First-principles data

crystal; space group; case; theory; remark; result; observed
Bi4SeS2; R-3m; -; r²SCAN+rVV10; -; "number of electrons in occupied 6s states per Bi atom 1.9; occupied Bi 6s band center relative to the Fermi level -10.93 eV; number of electrons in occupied 6p states per Bi atom 2.7; number of electrons in occupied 4p states per Se atom 4.6; occupied Se 4p band center relative to the Fermi level -3.58 eV; number of electrons in occupied 3p states per S atom 4.6"; -
InAu6Pd; P-6m2, No. 187; -; r2SCAN meta-GGA; -; E_form -0.1 eV atom⁻¹; -
Ta2Te3; C2/m, No. 12; -; r²SCAN+rVV10; -; "√⟨u_a²⟩ of Ta at 298 K 0.095 Å; square root of the b-axis mean-square displacement of Ta at 298 K 0.084 Å; rms displacement of Ta along c at 298 K 0.080 Å; √⟨u_a²⟩ of Te at 298 K 0.095 Å; square root of the b-axis mean-square displacement of Te at 298 K 0.081 Å; rms displacement of Te along c at 298 K 0.091 Å"; -
cobalt(0001)/1L-WSSe (Se side down); -; -; r²SCAN+rVV10; -; "unrelaxed separation energy per unit area 0.955 J/m²; sheet-to-surface distance 2.469 Å; work function Φ of the contact 5.138 eV; E_vac(with sheet) − E_vac(without sheet) -0.271 eV"; -
CaBaP4O12; P21/c, No. 14; at 300 kelvin; r2SCAN meta-GGA; -; median vg of heat-carrying phonons 1.9 km/s; -
GeWO4; C2/m, No. 12; -; r2SCAN meta-GGA; -; "density 8.68 g cm⁻³; energy relative to competing phases 68 meV atom⁻¹; cohesive energy 5.79 eV atom⁻¹"; -
USi3; Pm-3m, No. 221; -; r2SCAN meta-GGA; -; a-axis lattice constant 4.026 Å; a = 4.036 Å (diffraction)
Na3In3TcO8; R-3m; -; r2SCAN meta-GGA; -; "hull distance 20 meV atom⁻¹; cohesive energy 4.45 eV atom⁻¹; density 5.45 g cm⁻³"; -
Al5Cu2; R-3m, No. 166; substitutional Ga on the Al site (next to 12 Al), substituted fraction x = 1/35; r2SCAN meta-GGA; -; "a-axis lattice constant 2.786 Å; unit cell dimension c 45.22 Å; average nearest-neighbor distance at the 12-coordinate dopant site 2.815 Å; ΔV_atom/V_atom 0.058 %"; -
C6H13ClN2; Cmc21, No. 36; under 3 GPa; MACE-MPA-0+D3(BJ) (machine-learned potential); doubtful: it relaxed to a cell whose proportions differ from the given one's by over 8%; atomic volume 8 Å^3/atom; C6H13ClN2 (Cmc21) at ambient pressure: volume = 8.63 Å³/atom (295 K, diffraction)
Hg2ZnAu2Y2; P-1, No. 2; P-1 atomic arrangement with 25% mixed pairs; HSE06 hybrid DFT; -; calculated VBM–CBM gap 0.0 eV; -
PtSbS; P213, No. 198; -; r2SCAN meta-GGA; metallic, and in good metals electrons carry most of the heat; "electronic contribution to the thermal conductivity at 300 K (Wiedemann–Franz law) 9.8 W m⁻¹ K⁻¹; B/G 2.83; longitudinal speed of sound 4.10 km/s; transverse sound velocity 2.01 km/s; mean sound velocity vm 2.26 km/s; T_Debye 247 K; minimal lattice thermal conductivity (k_min) 0.61 W m⁻¹ K⁻¹"; Debye temperature = 256 K (ullmannite-type cubic, ceramic, calorimetric, heat capacity)
Ir2RuSc4; R-3m, No. 166; -; r2SCAN meta-GGA; -; "EFG tensor eigenvalue Vzz for Ru 1.04 ×10²¹ V/m²; η of the EFG at Ru 0.00; magnitude of the Ru quadrupole coupling constant 11.5 MHz; maximum ruthenium nuclear quadrupole resonance (NQR) frequency 3.46 MHz"; -
Cu2Ni5La4; P2/m, No. 10; -; r2SCAN meta-GGA; -; K0 71 GPa; -
SrLa2YFe; P4/mmm; -; r2SCAN meta-GGA; -; "minimum lanthanum–iron bond distance d_min 2.78 Å; minimum yttrium–iron bond distance d_min 2.86 Å; minimum strontium–yttrium bond distance d_min 3.94 Å"; -
Hf2LaF11; Ibam, No. 72; -; r²SCAN + SOC; -; "valence-band spin splitting Δv 0.00 meV; VB spin-splitting coefficient α 0.00 eV Å; conduction-band spin splitting Δc 0.00 meV; linear spin-splitting coefficient of the conduction band 0.00 eV Å"; -
Na3Y2PuSe6; C2/m; -; r²SCAN+rVV10; -; "EFG tensor eigenvalue Vzz for Y 0.80 ×10²¹ V/m²; η of the EFG at Y 0.04"; -
NpO6S; P21/c, No. 14; 237Np nuclear gamma resonance (NGR) spectrum; r2SCAN meta-GGA; -; isomer shift at Np nuclei (NpAl2 standard) -43 mm/s; -
ZrNi4Cu3O12; Im-3, No. 204; -; r²SCAN+U; -; "elastic stiffness constant C11 340 GPa; elastic stiffness constant C12 164 GPa; elastic stiffness constant C44 84.8 GPa"; -
In2CuCo; Imm2, No. 44; -; MACE-MPA-0 (machine-learned potential); -; wavenumber of the lowest-lying optical phonon at the Brillouin zone centre (negative if imaginary) 72.71 cm-1; -
B3 BeTe; -; (111) plane strained biaxially by +1%; PET-OMAD-S+D3(BJ) (machine-learned potential); -; "strain energy per atom 1.878 meV atom⁻¹; mean in-plane stress σ∥ (positive = tensile) 1.410 GPa"; -
CaBa3; Fm-3m, No. 225; -; r2SCAN meta-GGA; -; "cohesive energy 2.02 eV atom⁻¹; density 3.18 g cm⁻³"; -
Pd2Rb4PoSe2S (010) surface; Pmm2, No. 25; -; r²SCAN+rVV10; -; workfunction 4.4 eV; -
WTi (011) surface; Pmmn, No. 59; terminated by 2 Ti, with WTi beneath; r2SCAN meta-GGA; -; workfunction 3.4 eV; -
beta-UCdO4; -; -; r2SCAN meta-GGA; -; "vibrational free energy at 50 K 55 meV atom⁻¹; vibrational free energy at 100 K 53 meV atom⁻¹; vibrational free energy at 200 K 40 meV atom⁻¹; vibrational free energy at 298 K 19 meV atom⁻¹; vibrational free energy at 600 K -84 meV atom⁻¹; vibrational free energy at 1000 K -277 meV atom⁻¹"; -
Sc6Sb5Se; C2/m, No. 12; -; r2SCAN meta-GGA; -; "absorptive part of the interband relative permittivity at 3 eV 13; absorptive part of the interband relative permittivity at 5 eV 6.9"; -
AuPt4Ni; P4/mmm, No. 123; -; r2SCAN meta-GGA; -; "number of electrons in occupied 3d states per Ni atom 8.7; occupied Ni 3d band center relative to the Fermi level -2.27 eV; number of electrons in occupied 5d states per Pt atom 9.0; occupied Pt 5d band center relative to the Fermi level -3.18 eV; number of electrons in occupied 5d states per Au atom 9.7; occupied Au 5d band center relative to the Fermi level -4.27 eV"; -
SbTe; P-3m1, No. 164; electrons in the conduction band; r²SCAN + SOC; The undoped crystal's own electrons and holes change the coefficient by 10 μV/K or more up to 10¹⁹ per cm³ at 300 K, up to 10²⁰ at 600 K and up to 10²⁰ at 900 K, and the second set's often at heavier doping and lower temperature too. Those values, of which some even have their sign reversed, hang on the overlap, and on giving electrons and holes the same relaxation time. r2SCAN can close a real gap. HSE06 gives these bands no gap; "absolute Seebeck coefficient S(T = 300 K) at doping level N = 1e+18 cm⁻³ 71 μV/K; absolute Seebeck coefficient S(T = 300 K) at doping level N = 1e+19 cm⁻³ 63 μV/K; absolute Seebeck coefficient S(T = 300 K) at doping level N = 1e+20 cm⁻³ -44 μV/K; absolute Seebeck coefficient S(T = 300 K) at doping level N = 1e+21 cm⁻³ -42 μV/K"; -
AuAg2F6; C2/c, No. 15; -; HSE06 hybrid DFT; -; calculated VBM–CBM gap 0.0 eV; -
PdCoZnO4; Imma, No. 74; at 300 kelvin; r²SCAN+U; -; "100 × F_cubic/F_harmonic at classical thermal displacements 16; four-phonon scattering as a percentage of all scattering of heat-carrying phonons 5; coherence contribution to lattice thermal conductivity in percent 1"; -
Ta2ZrN; I4/mmm, No. 139; -; r2SCAN meta-GGA; -; atomic volume 16 Å^3/atom; -
SnAsN; P21/c, No. 14; -; r²SCAN+rVV10; -; "lightness (L*) 79; a* (CIELAB colour) -3; yellowness (b*) -2; C* (CIELAB color) 3"; -